Measured properties

- Li2VSiO5 (P4/nmm, 18 atoms per cell, 293 K, diffraction): volume of the conventional unit cell (experimental) 179.7 Å³, or 9.98 Å³ per atom